Computed values

r²SCAN run on tetragonal Ca8AgN4 in I4/m finished: elastic stiffness constant C16 = 6.4 GPa
r²SCAN run on rhombohedral CaNiCuGa in R3m finished: elastic stiffness constant C11 = 175 GPa, elastic stiffness constant C12 = 68.2 GPa, elastic stiffness constant C13 = 22.7 GPa, elastic stiffness constant C33 = 97.2 GPa, elastic stiffness constant C44 = 15.4 GPa, elastic stiffness constant C14 = 1.0 GPa
r²SCAN run on tetragonal Sr2CuZn7 in P-4m2 finished: elastic stiffness constant C11 = 96.7 GPa, elastic stiffness constant C12 = 24.7 GPa, elastic stiffness constant C13 = 50.4 GPa, elastic stiffness constant C33 = 71.6 GPa, elastic stiffness constant C44 = 21.2 GPa, elastic stiffness constant C66 = 13.0 GPa
r²SCAN run on monoclinic Mg3Al14O24 in Cm finished: elastic stiffness constant C11 = 383 GPa, elastic stiffness constant C12 = 90.1 GPa, elastic stiffness constant C13 = 116 GPa, elastic stiffness constant C22 = 396 GPa, elastic stiffness constant C23 = 137 GPa, elastic stiffness constant C33 = 345 GPa
r2SCAN+rVV10 run on 1T-titanium(IV) selenide in P-3m1 finished: elastic stiffness constant C11 = 120 GPa, elastic stiffness constant C12 = 27.0 GPa, elastic stiffness constant C13 = 12.8 GPa, elastic stiffness constant C33 = 39.2 GPa, elastic stiffness constant C44 = 13.7 GPa, elastic stiffness constant C14 = -4.2 GPa; vs experiment: C11 = 120 GPa, C12 = 42 GPa (trigonal, single crystal, inelastic neutron scattering), C33 = 39 GPa (trigonal, single crystal, inelastic neutron scattering), C44 = 14.3 GPa (trigonal, single crystal, inelastic neutron scattering)
r²SCAN run on trigonal CaCd2P2 in P-3m1 finished: elastic stiffness constant C11 = 126 GPa, elastic stiffness constant C12 = 42.0 GPa, elastic stiffness constant C13 = 32.9 GPa, elastic stiffness constant C33 = 98.7 GPa, elastic stiffness constant C44 = 34.2 GPa, elastic stiffness constant C14 = -1.2 GPa
r²SCAN run on orthorhombic AuP2 in Cmmm finished: elastic stiffness constant C11 = 180 GPa, elastic stiffness constant C12 = 37.3 GPa, elastic stiffness constant C13 = 15.8 GPa, elastic stiffness constant C22 = 194 GPa, elastic stiffness constant C23 = 94.1 GPa, elastic stiffness constant C33 = 206 GPa
r2SCAN+U run on Fe(SeO4)F in P-1 finished: elastic stiffness constant C44 = 42.1 GPa, elastic stiffness constant C55 = 47.0 GPa, elastic stiffness constant C66 = 16.0 GPa, elastic stiffness constant C14 = 0.5 GPa, elastic stiffness constant C15 = -13.0 GPa, elastic stiffness constant C16 = -17.2 GPa
r2SCAN+rVV10 run on C24H20Mn3N10O10 in P-1 finished: elastic stiffness constant C24 = -0.2 GPa, elastic stiffness constant C25 = -0.7 GPa, elastic stiffness constant C26 = -0.1 GPa, elastic stiffness constant C34 = 9.0 GPa, elastic stiffness constant C35 = 3.7 GPa, elastic stiffness constant C36 = 7.1 GPa
r²SCAN run on YAgS2 in P-421m finished: elastic stiffness constant C11 = 111 GPa, elastic stiffness constant C12 = 58.7 GPa, elastic stiffness constant C13 = 50.5 GPa, elastic stiffness constant C33 = 100 GPa, elastic stiffness constant C44 = 32.2 GPa, elastic stiffness constant C66 = 47.7 GPa
r²SCAN run on orthorhombic Sr5CaAl2O8F2 in Fmm2 finished: elastic stiffness constant C11 = 172 GPa, elastic stiffness constant C12 = 69.9 GPa, elastic stiffness constant C13 = 51.4 GPa, elastic stiffness constant C22 = 213 GPa, elastic stiffness constant C23 = 62.4 GPa, elastic stiffness constant C33 = 180 GPa
r2SCAN+U+rVV10 run on α-VO(SO4) in P4/n finished: elastic stiffness constant C11 = 266 GPa, elastic stiffness constant C12 = -4.7 GPa, elastic stiffness constant C13 = 9.1 GPa, elastic stiffness constant C33 = 77.3 GPa, elastic stiffness constant C44 = 37.9 GPa, elastic stiffness constant C66 = 50.6 GPa
r²SCAN run on rhombohedral Ag8SF6 in R-3 finished: elastic stiffness constant C11 = 81.6 GPa, elastic stiffness constant C12 = 70.2 GPa, elastic stiffness constant C13 = 67.2 GPa, elastic stiffness constant C33 = 80.1 GPa, elastic stiffness constant C44 = 6.0 GPa, elastic stiffness constant C14 = -1.2 GPa
r²SCAN run on VNi3Ir in Cm finished: elastic stiffness constant C44 = 161 GPa, elastic stiffness constant C55 = 95.4 GPa, elastic stiffness constant C66 = 149 GPa, elastic stiffness constant C15 = 32.0 GPa, elastic stiffness constant C25 = -4.9 GPa, elastic stiffness constant C35 = -39.7 GPa
r²SCAN run on orthorhombic Mo2Cr in Cmcm finished: elastic stiffness constant C11 = 418 GPa, elastic stiffness constant C12 = 91.4 GPa, elastic stiffness constant C13 = 105 GPa, elastic stiffness constant C22 = 350 GPa, elastic stiffness constant C23 = 179 GPa, elastic stiffness constant C33 = 372 GPa
r²SCAN run on triclinic Y6CrGe2S14 in P1 finished: elastic stiffness constant C24 = -0.2 GPa, elastic stiffness constant C25 = 3.0 GPa, elastic stiffness constant C26 = -1.9 GPa, elastic stiffness constant C34 = 0.5 GPa, elastic stiffness constant C35 = -1.9 GPa, elastic stiffness constant C36 = 1.0 GPa
r2SCAN+rVV10 run on orthorhombic Cs2RhOCl5 in Cmcm finished: elastic stiffness constant C11 = 36.3 GPa, elastic stiffness constant C12 = 12.8 GPa, elastic stiffness constant C13 = 16.8 GPa, elastic stiffness constant C22 = 24.9 GPa, elastic stiffness constant C23 = 13.9 GPa, elastic stiffness constant C33 = 27.2 GPa
r2SCAN+rVV10 run on tribasic lead sulfate (Pb4O2(SO4)(OH)2) finished: elastic stiffness constant C44 = 11.1 GPa, elastic stiffness constant C55 = 2.9 GPa, elastic stiffness constant C66 = 16.2 GPa, elastic stiffness constant C14 = 4.2 GPa, elastic stiffness constant C15 = -1.0 GPa, elastic stiffness constant C16 = -2.3 GPa
r²SCAN run on orthorhombic Sr3(BO3)2 (strontium orthoborate) in Pnnm finished: elastic stiffness constant C11 = 141 GPa, elastic stiffness constant C12 = 60.9 GPa, elastic stiffness constant C13 = 73.0 GPa, elastic stiffness constant C22 = 137 GPa, elastic stiffness constant C23 = 43.4 GPa, elastic stiffness constant C33 = 136 GPa
r²SCAN run on tetragonal Ca2PdSn8 in P4/mmm finished: elastic stiffness constant C11 = 78.9 GPa, elastic stiffness constant C12 = 42.9 GPa, elastic stiffness constant C13 = 42.8 GPa, elastic stiffness constant C33 = 80.5 GPa, elastic stiffness constant C44 = 18.9 GPa, elastic stiffness constant C66 = 25.4 GPa
r²SCAN run on SrCu2F6 in C2/m finished: elastic stiffness constant C46 = -9.8 GPa
r²SCAN run on orthorhombic Co2AlB2 in Cmmm finished: elastic stiffness constant C11 = 405 GPa, elastic stiffness constant C12 = 188 GPa, elastic stiffness constant C13 = 150 GPa, elastic stiffness constant C22 = 338 GPa, elastic stiffness constant C23 = 152 GPa, elastic stiffness constant C33 = 344 GPa
r²SCAN run on tetragonal WNi5Cu2 in I4/mmm finished: elastic stiffness constant C11 = 302 GPa, elastic stiffness constant C12 = 187 GPa, elastic stiffness constant C13 = 184 GPa, elastic stiffness constant C33 = 278 GPa, elastic stiffness constant C44 = 120 GPa, elastic stiffness constant C66 = 134 GPa
r²SCAN run on tetragonal FeNiPt2 in P4/mmm finished: elastic stiffness constant C11 = 339 GPa, elastic stiffness constant C12 = 184 GPa, elastic stiffness constant C13 = 183 GPa, elastic stiffness constant C33 = 313 GPa, elastic stiffness constant C44 = 124 GPa, elastic stiffness constant C66 = 148 GPa
r2SCAN+U run on trigonal BaMo(AsO4)2 in P-3 finished: elastic stiffness constant C15 = 2.7 GPa
r²SCAN run on rhombohedral Sc4Co2RuSn in R-3m finished: elastic stiffness constant C11 = 171 GPa, elastic stiffness constant C12 = 74.1 GPa, elastic stiffness constant C13 = 54.3 GPa, elastic stiffness constant C33 = 190 GPa, elastic stiffness constant C44 = 61.2 GPa, elastic stiffness constant C14 = -8.6 GPa
r2SCAN+rVV10 run on monoclinic Cr3MoSe8 in Pm finished: elastic stiffness constant C44 = 11.8 GPa, elastic stiffness constant C55 = 12.0 GPa, elastic stiffness constant C66 = 48.6 GPa, elastic stiffness constant C15 = 3.0 GPa, elastic stiffness constant C25 = -3.0 GPa, elastic stiffness constant C35 = 0.1 GPa
r2SCAN+U run on Ca3V5O12 in C2/c finished: elastic stiffness constant C11 = 234 GPa, elastic stiffness constant C12 = 81.5 GPa, elastic stiffness constant C13 = 82.3 GPa, elastic stiffness constant C22 = 212 GPa, elastic stiffness constant C23 = 106 GPa, elastic stiffness constant C33 = 221 GPa
r²SCAN run on monoclinic Co2Ni4Zn in C2/m finished: elastic stiffness constant C46 = 7.3 GPa
r2SCAN+rVV10 run on orthorhombic AgIn2Te3 in Imm2 finished: elastic stiffness constant C44 = 12.4 GPa, elastic stiffness constant C55 = 17.8 GPa, elastic stiffness constant C66 = 10.0 GPa
r²SCAN run on tetragonal Mg2Ir3PdSi4 in P-4m2 finished: elastic stiffness constant C11 = 206 GPa, elastic stiffness constant C12 = 146 GPa, elastic stiffness constant C13 = 138 GPa, elastic stiffness constant C33 = 295 GPa, elastic stiffness constant C44 = 44.7 GPa, elastic stiffness constant C66 = 75.8 GPa
r2SCAN+rVV10 run on triclinic C19H14NP in P-1 finished: elastic stiffness constant C11 = 21.7 GPa, elastic stiffness constant C12 = 6.0 GPa, elastic stiffness constant C13 = 7.8 GPa, elastic stiffness constant C22 = 19.1 GPa, elastic stiffness constant C23 = 9.7 GPa, elastic stiffness constant C33 = 14.9 GPa